Fe2P in I4/mcm
functional: r2SCAN
net moment: 1.07 μB/atom
experimental value: Fe2P (hexagonal Fe2P type, P-62m): saturation moment per atom 0.9567 μB (magnetisation)

lanthanum manganese palladium silicide LaMnPdSi₂ in I4̄m2, no. 119
functional: r2SCAN
plasma frequency: 3.82 eV
rms Fermi velocity: 5.88 ×10⁵ m/s
resistivity times mean free path: 21.6 ×10⁻¹⁶ Ω m²
lowest plasma frequency: 3.53 eV
highest plasma frequency: 4.34 eV
resistivity times mean free path along best axis: 17.2 ×10⁻¹⁶ Ω m²

Au₂Ca₆N₃Cl in P3̄m1, no. 164
functional: r2SCAN shifted to the HSE06 gap
refractive index at long wavelengths: 2.83
electronic permittivity: 8.01
refractive index at 589 nm: 3.53
birefringence at long wavelengths: 0.142
birefringence at 589 nm: 0.489
onset of direct absorption at 1 per μm: 1.62 eV

francium lead antimonide FrPbSb in C2/m, no. 12
functional: r2SCAN+rVV10
electrons per atom (filled shells, Pb 6s): 1.8
band centre from the Fermi level (filled shells, Pb 6s): -8.52 eV
electrons per atom (filled shells, Pb 6p): 2.3
electrons per atom (filled shells, Sb 5s): 1.7
band centre from the Fermi level (filled shells, Sb 5s): -8.74 eV
electrons per atom (filled shells, Sb 5p): 3.8